Simulation summary

Ti3Cu4Al2 (P-3m1); r2SCAN; Fermi-level DOS projected onto Ti 3d orbitals (per eV per Ti atom): 0.65; Fermi-level DOS projected onto Cu 3d orbitals (per eV per Cu atom): 0.073; Fermi-level DOS projected onto Al 3p orbitals (per eV per Al atom): 0.12
1T-titanium(IV) sulfide (P-3m1, #164); LAK; volume: 21 A^3/atom; vs measured: volume = 19.14 Å³/atom (diffraction)
Zn$_{3}$MgSc$_{2}$ (P4/mmm, #123); r2SCAN; shear modulus: 43 GPa; Young's modulus: 108 GPa
Ti2FeIrSb2 (R3m); r2SCAN; reflectance at 450 nm: 48 %; reflectance at 550 nm: 47 %; reflectance at 633 nm: 45 %; reflectance at 650 nm: 45 %